{"formula": "GeSi3O8", "sg": "C2", "case": "+4.5% biaxial strain in the (001) plane", "xc": "PBE", "a [Å]": 7.508, "lattice parameter b [Å]": 7.500, "c [Å]": 7.089, "ρ [g/cm^3]": 2.370, "mean distance to the closest neighbouring atom [Å]": 1.649, "smallest first-neighbour distance of silicon [Å]": 1.632}
{"formula": "tetragonal IrAl2", "sg": "P4/mmm, No. 123", "xc": "PBEsol", "a [Å]": 4.252, "c [Å]": 2.795, "ρ [g/cm^3]": 8.089, "mean distance to the closest neighbouring atom [Å]": 2.544}
{"formula": "InAl2BN4", "sg": "P-42m", "case": "+2% uniaxial strain along [001]", "xc": "PBEsol", "a [Å]": 4.346, "c [Å]": 4.356, "ρ [g/cm^3]": 4.756, "mean distance to the closest neighbouring atom [Å]": 1.775, "smallest first-neighbour distance of boron [Å]": 1.654, "maximum first-shell B–neighbour separation r_max [Å]": 1.654}
{"formula": "2H-SiC", "sg": "P63mc", "case": "at 1.5 GPa", "xc": "PBEsol", "a [Å]": 3.075, "c [Å]": 5.046, "ρ [g/cm^3]": 3.224, "mean distance to the closest neighbouring atom [Å]": 1.883, "smallest first-neighbour distance of silicon [Å]": 1.883, "maximum first-shell Si–neighbour separation r_max [Å]": 1.896, "expt.": "SiC (2H wurtzite, P63mc) at ambient pressure: density 3.2 g/cm³ (single crystal, X-ray density, X-ray diffraction); SiC (2H, P63mc) at ambient pressure: a = 3.08 Å (approximate value)"}
{"formula": "GeSiC2", "sg": "P-4m2", "case": "-1% uniaxial strain along [001]", "xc": "PBEsol", "a [Å]": 3.164, "c [Å]": 4.408, "ρ [g/cm^3]": 4.695, "mean distance to the closest neighbouring atom [Å]": 1.911, "smallest first-neighbour distance of carbon [Å]": 1.894, "maximum first-shell C–neighbour separation r_max [Å]": 1.963}
{"formula": "tetragonal ordered CdS0.5Te0.5", "sg": "P-4m2, No. 115", "xc": "PBEsol", "a [Å]": 4.370, "c [Å]": 6.140, "ρ [g/cm^3]": 5.446, "mean distance to the closest neighbouring atom [Å]": 2.621, "smallest first-neighbour distance of sulfur [Å]": 2.568, "maximum first-shell S–neighbour separation r_max [Å]": 2.568}
{"formula": "rock-salt ScS", "sg": "Fm-3m, No. 225", "case": "+3% isotropic strain within the (111) plane", "xc": "PBEsol", "a [Å]": 5.199, "ρ [g/cm^3]": 3.649, "mean distance to the closest neighbouring atom [Å]": 2.600, "smallest first-neighbour distance of sulfur [Å]": 2.600, "maximum first-shell S–neighbour separation r_max [Å]": 2.600, "perpendicular strain ε⊥ along the (111) normal [%]": -3.045, "expt.": "unstrained ScS (Fm-3m): a = 5.192 Å (Guinier powder X-ray diffraction); unstrained ScS (NaCl type, Fm-3m): density 3.66 g/cm³ (298 K)"}
{"formula": "monoclinic ordered ZrAs1.5P0.5", "sg": "Pm, No. 6", "case": "Hf dopant on a Zr site (Hf_Zr) (site 4 of 4), 12.5% Hf doping", "xc": "PBE", "a [Å]": 6.770, "lattice parameter b [Å]": 3.666, "c [Å]": 9.033, "mean distance between the dopant and its 9 nearest neighbours [Å]": 2.827, "volume change per atom [%]": -0.197}
{"formula": "tetragonal KNa2Fe2F7", "sg": "I4/mmm, No. 139", "xc": "PBE+U", "a [Å]": 4.207, "c [Å]": 19.67}
{"formula": "antifluorite Li2Se", "xc": "PBEsol", "a [Å]": 5.938, "ρ [g/cm^3]": 2.946, "mean distance to the closest neighbouring atom [Å]": 2.571, "smallest first-neighbour distance of lithium [Å]": 2.571, "maximum first-shell Li–neighbour separation r_max [Å]": 2.571, "expt.": "a = 6.01 Å (cF12), density 2.83 g/cm³ (fluorite, X-ray)"}
{"formula": "cubic Rb", "sg": "Im-3m, No. 229", "xc": "PBEsol", "a [Å]": 5.573, "ρ [g/cm^3]": 1.640, "mean distance to the closest neighbouring atom [Å]": 4.826, "smallest first-neighbour distance of rubidium [Å]": 4.826, "maximum first-shell Rb–neighbour separation r_max [Å]": 4.826, "expt.": "a = 5.612 Å (77 K, diffraction), density 1.53 g/cm³ (cubic)"}
{"formula": "trigonal TiSiC2", "sg": "P3m1, No. 156", "case": "uniaxial strain ε = +2% along [1-100]", "xc": "r2SCAN", "a [Å]": 3.283, "c [Å]": 5.094, "ρ [g/cm^3]": 3.531, "mean distance to the closest neighbouring atom [Å]": 1.917, "smallest first-neighbour distance of titanium [Å]": 1.975, "maximum first-shell Ti–neighbour separation r_max [Å]": 2.117}